First-principles data

At the DFT-HSE06 level, HfTa2WO10 (#99) shows a computed smallest direct gap of 3.259 eV.
Experiment gives unstrained Se (P3221) a smallest direct gap of 1.95 eV (at an unstated temperature). At the HSE06+D3 level, trigonal Se (P3121) (-0.75% biaxial strain in the (10-10) plane) shows a computed smallest direct gap of 2.480 eV.
At the DFT-HSE06 level, Pb5CdS5Se (P3m1) (+2% uniaxial strain along [0001]) shows a computed smallest direct gap of 1.108 eV, a strain energy per atom of 1.689 meV/atom and a uniaxial stress (+ tensile, − compressive) of 0.953 GPa.
At the sX-LDA level, LuNbN2 (#194) shows a computed smallest direct gap of 0.624 eV.
According to HSE06+D3, RuN3O3Cl (#186) has a computed smallest direct gap of 2.326 eV and a hole effective mass m_h* harmonically averaged over directions of 2.109 m₀.
At the QSGW level, YAlN2 (P3m1) (+1.5% uniaxial strain along [1-100]) shows a computed smallest direct gap of 4.087 eV.
According to DFT-r2SCAN, BeCd3STe3 (P3m1) has a computed smallest direct gap of 0.924 eV.
At the HSEsol level, Li2CaGe (#225) shows a computed smallest direct gap of 0.348 eV, a Hill-averaged shear modulus G_H of 32.09 GPa, an E_Hill of 76.75 GPa, a C11 of 75.64 GPa, a C12 of 25.24 GPa and a C44 of 37.73 GPa.
At the BLYP level, AgAlO2 (#166) (constrained to the AgGaO2 lattice) shows a computed smallest direct gap of 2.322 eV.
According to HSE06+D3(BJ), Ga4Al4TeSe7 (#156) (+1.5% isotropic strain within the (0001) plane) has a computed smallest direct gap of 1.794 eV.
Measurements on ZnSe (F-43m) find a band gap of 2.7 eV (zincblende, 298 K). According to r2SCAN+D3(BJ), zincblende ZnSe (#216) has a computed smallest direct gap of 1.878 eV.
At the DFT-r2SCAN level, Na2SiP2 (#72) shows a computed smallest direct gap of 1.549 eV.
According to DFT-HSE06, NaSrRhF6 (#149) ((0001) in-plane biaxial strain of +2.4%, no out-of-plane cell relaxation) has a computed smallest direct gap of 4.620 eV, a strain energy per atom of 5.732 meV/atom and a ⟨σ_∥⟩ (tension positive) of 2.836 GPa.
According to optPBE-vdW, GaCl2I (#12) (at p = 1.5 GPa) has a computed smallest direct gap of 2.640 eV.
According to DFT-HSE06, Al2OTe2 (#44) has a computed smallest direct gap of 3.308 eV, a Hill-averaged shear modulus G_H of 15.75 GPa, an E_Hill of 37.62 GPa, a Poisson's ratio (Voigt–Reuss–Hill average) of 0.194, a polycrystalline longitudinal sound velocity of 3.341 km/s and a S-wave velocity of the polycrystalline material of 2.059 km/s.
According to rev-vdW-DF2, Pb2BiTaO6 (#12) (-1% isotropic strain within the (100) plane) has a computed smallest direct gap of 2.273 eV.